[r2SCAN] VPt (P4/mmm): elastic constant (C11) = 482 GPa, elastic constant (C12) = 28.9 GPa, elastic constant (C13) = 143 GPa, elastic constant (C33) = 413 GPa, elastic constant (C44) = 161 GPa, elastic constant (C66) = 65.4 GPa
[r2SCAN] ScHf2P3 (#62): field gradient Vzz (Sc) = -0.44 ×10²¹ V/m², field gradient's asymmetry (Sc) = 0.07, quadrupole coupling size (Sc) = 2.32 MHz, highest NQR line (Sc) = 0.498 MHz
[r2SCAN] β-BaAlF5: volume = 13.5 Å³ per atom [lab value: volume 13.59 Å³/atom (diffraction)]
[r2SCAN+rVV10] BiTeBr on BiI3: binding energy = 8.69 meV/Å², spacing = 3.605 Å
[r2SCAN] ThRh4B4 (#137): bulk modulus = 249 GPa
[PBEsol] TaNbO5 (#8), [001], [010] shear strain component = +1.5%: theoretical smallest direct gap = 2.992 eV
[r2SCAN+rVV10] U2ZrSe6 (#12): site moments (U) = 1.97 μB, site moments (Zr) = 0.04 μB
[r2SCAN] CaY2GeC (P4/mmm): states at the Fermi level per eV per atom of its element (Ca 3d) = 0.036, states at the Fermi level per eV per atom of its element (Y 4d) = 0.10, states at the Fermi level per eV per atom of its element (Ge 4s) = 0.003, states at the Fermi level per eV per atom of its element (Ge 4p) = 0.032, states at the Fermi level per eV per atom of its element (C 2p) = 0.071